r2SCAN gives Ir1 Pd1 Y2 [Fm-3m, cubic] an energy above the convex hull of 0.0 meV/atom, a cohesive energy per atom of 5.79 eV/atom, a density of states at the Fermi energy of 0.46 per eV per atom, an unrenormalized Sommerfeld coefficient γ_0 of 4.32 mJ/(mol K²), a mass per unit volume of 9.63 g/cm³ and a ΔH_f (incl. SOC) of -0.909 eV/atom.

r²SCAN+rVV10 gives beta-AuSe an energy above the convex hull of 0.0 meV/atom, a cohesive energy per atom of 3.35 eV/atom, a density of states at the Fermi energy of 0.04 per eV per atom, an unrenormalized Sommerfeld coefficient γ_0 of 0.20 mJ/(mol K²), a mass per unit volume of 9.78 g/cm³ and a ΔH_f (incl. SOC) of -0.081 eV/atom. As measured, it has a formation enthalpy of -8.361 kJ/mol (powder, 298.15 K, EMF of solid-state galvanic cells).

r2SCAN gives Ca3Ag2Zn7 [R-3m] an energy above the convex hull of 17 meV/atom, a cohesive energy per atom of 2.12 eV/atom, a density of states at the Fermi energy of 0.42 per eV per atom, an unrenormalized Sommerfeld coefficient γ_0 of 11.9 mJ/(mol K²) and a mass per unit volume of 5.80 g/cm³.

r2SCAN predicts that Mn1 Nb3 S6 [P6_322, hexagonal] has an energy above the convex hull of 0.0 meV/atom, a cohesive energy per atom of 5.35 eV/atom, a density of states at the Fermi energy of 0.33 per eV per atom, an unrenormalized Sommerfeld coefficient γ_0 of 7.8 mJ/(mol K²) and a mass per unit volume of 4.73 g/cm³. Experiment gives Mn1 Nb3 S6 (P6322) a density of 4.78 g/cm³ (X-ray).

r²SCAN+rVV10 gives Ag1 Cl6 Na2 Sn1 [R3, rhombohedral] an energy above the convex hull of 67 meV/atom, a cohesive energy per atom of 3.11 eV/atom, a density of states at the Fermi energy of 0.29 per eV per atom, an unrenormalized Sommerfeld coefficient γ_0 of 6.8 mJ/(mol K²), a mass per unit volume of 3.24 g/cm³ and a ΔH_f (incl. SOC) of -1.426 eV/atom.

r2SCAN gives Ba3 Ge3 Zn1 [C2/m, monoclinic] an energy above the convex hull of 58 meV/atom, a cohesive energy per atom of 3.35 eV/atom, a density of states at the Fermi energy of 0.13 per eV per atom, an unrenormalized Sommerfeld coefficient γ_0 of 2.17 mJ/(mol K²) and a mass per unit volume of 5.54 g/cm³.

r2SCAN gives Ca1 Ga2 [Imma, orthorhombic] an energy above the convex hull of 22 meV/atom, a cohesive energy per atom of 3.17 eV/atom, a density of states at the Fermi energy of 0.26 per eV per atom, an unrenormalized Sommerfeld coefficient γ_0 of 1.80 mJ/(mol K²) and a mass per unit volume of 4.74 g/cm³.

r2SCAN gives Au2 Sr2 Zn3 [C2/m, monoclinic] an energy above the convex hull of 66 meV/atom, a cohesive energy per atom of 2.61 eV/atom, a density of states at the Fermi energy of 0.50 per eV per atom, an unrenormalized Sommerfeld coefficient γ_0 of 8.33 mJ/(mol K²), a mass per unit volume of 7.93 g/cm³ and a ΔH_f (incl. SOC) of -0.500 eV/atom.

r2SCAN predicts that Co1 Ge2 Hf2 [C2/m, monoclinic] has an energy above the convex hull of 13 meV/atom, a cohesive energy per atom of 5.68 eV/atom, a density of states at the Fermi energy of 0.56 per eV per atom, an unrenormalized Sommerfeld coefficient γ_0 of 6.60 mJ/(mol K²), a mass per unit volume of 11.44 g/cm³ and a ΔH_f (incl. SOC) of -0.643 eV/atom.

r2SCAN predicts that Pd7InSb2 [I4/mmm] has an energy above the convex hull of 31 meV/atom, a cohesive energy per atom of 4.08 eV/atom, a density of states at the Fermi energy of 0.29 per eV per atom, an unrenormalized Sommerfeld coefficient γ_0 of 6.9 mJ/(mol K²), a mass per unit volume of 10.23 g/cm³ and a ΔH_f (incl. SOC) of -0.455 eV/atom.

r2SCAN predicts that Hf2MoZn [P4/mmm] has an energy above the convex hull of 55 meV/atom, a cohesive energy per atom of 5.10 eV/atom, a density of states at the Fermi energy of 0.86 per eV per atom, an unrenormalized Sommerfeld coefficient γ_0 of 8.08 mJ/(mol K²), a mass per unit volume of 12 g/cm³ and a ΔH_f (incl. SOC) of -0.150 eV/atom.

r2SCAN gives Ca2Pd3In5 [Cmc21] an energy above the convex hull of 37 meV/atom, a cohesive energy per atom of 3.50 eV/atom, a density of states at the Fermi energy of 0.46 per eV per atom, an unrenormalized Sommerfeld coefficient γ_0 of 10.8 mJ/(mol K²) and a mass per unit volume of 7.34 g/cm³.